Crystal & Space group & experimental value & Functional & Bulk modulus [GPa] \\
\hline
rhombohedral Be$_{16}$NiTa$_{2}$ & R3m & - & r2SCAN meta-GGA & 156 \\
orthorhombic Ti$_{2}$HfN & Cmmm & - & r2SCAN meta-GGA & 157 \\
hexagonal MoN & P6$_{3}$/mmc & MoN (P63mc): bulk modulus = 345 GPa (powder, synchrotron X-ray diffraction in a diamond anvil cell) & r2SCAN meta-GGA & 372 \\
cubic Be$_{12}$RuBa & Fm-3c & - & r2SCAN meta-GGA & 83 \\
Mg2Si2P3As & C2 & - & r2SCAN meta-GGA & 76 \\
MgVCl6 & R-3 & - & DFT (PBEsol) & 29 \\
triclinic Ta$_{4}$Al$_{4}$NdCa$_{7}$O$_{24}$ & P1 & - & r2SCAN+U & 193 \\
A15 Nb3Al & Pm-3n & bulk modulus = 177 GPa (powder) & r2SCAN meta-GGA & 168 \\
tetragonal Al$_{3}$Pt$_{2}$Nb & P4/mmm & - & DFT (PBEsol) & 182 \\
tetragonal Ga$_{2}$CdSiP$_{4}$ & P-42m & - & r2SCAN meta-GGA & 84 \\
L12 ScAl3 & Pm-3m & bulk modulus = 91.5 GPa (L12 ordered cubic, 298 K) & r2SCAN meta-GGA & 94 \\
trigonal W$_{2}$Nb$_{2}$CN$_{3}$ & P3m1 & - & PET-MAD-S 1.6 (machine-learned potential) & 271 \\
orthorhombic ThLiRbTe$_{3}$ & Cmcm & - & r2SCAN+rVV10 & 24 \\
triclinic C$_{8}$H$_{20}$N$_{2}$O$_{4}$ & P-1 & - & r2SCAN+rVV10 & 14 \\
hexagonal Cd$_{6}$Ba$_{2}$Ge$_{3}$ & P-62m & - & r2SCAN meta-GGA & 49 \\
rhombohedral Bi$_{2}$Te$_{3}$ & R-3m & bulk modulus = 32.5 GPa (alpha, rhombohedral tetradymite) & DFT (PBEsol) & 34 \\
triclinic NbTiSbO$_{6}$ & P-1 & - & r2SCAN meta-GGA & 114 \\
L12 AuAg$_{3}$ & - & - & r2SCAN meta-GGA & 115 \\
orthorhombic Ta$_{2}$Mn$_{3}$S$_{8}$ & Pbam & - & r2SCAN meta-GGA & 29 \\
rhombohedral Rh$_{3}$Mg$_{2}$Si & R-3m & - & r2SCAN meta-GGA & 158 \\
hexagonal In$_{3}$IrCa$_{2}$ & P6$_{3}$/mmc & - & r2SCAN meta-GGA & 72 \\
Ge4SSe3 & R-3m & - & DFT (PBEsol) & 68 \\
Ti2AlSb3 & P-4m2 & - & r2SCAN meta-GGA & 98 \\
trigonal PtFeBiO$_{6}$ & P-31c & - & r2SCAN+U & 142 \\
monoclinic NbCrCaSrO$_{6}$ & Pc & - & r2SCAN+U & 179 \\
C8H8O6Zn & C2/c & - & r2SCAN+rVV10 & 29 \\
CdLaSn & P63/mmc & - & HSE06 hybrid DFT & 58 \\
tetragonal Co$_{8}$Ge & I4/mmm & - & DFT (PBEsol) & 228 \\
trigonal CrTeBr & P3m1 & - & r2SCAN+rVV10 & 26 \\
rhombohedral Zn$_{3}$Au$_{6}$Sr$_{2}$ & R-3c & - & r2SCAN meta-GGA & 87 \\
hexagonal Pd$_{2}$Si & P-62m & - & r2SCAN meta-GGA & 192 \\
Sr2NF & Fd-3m & - & SevenNet-l3i5+D3(BJ) (machine-learned potential) & 57 \\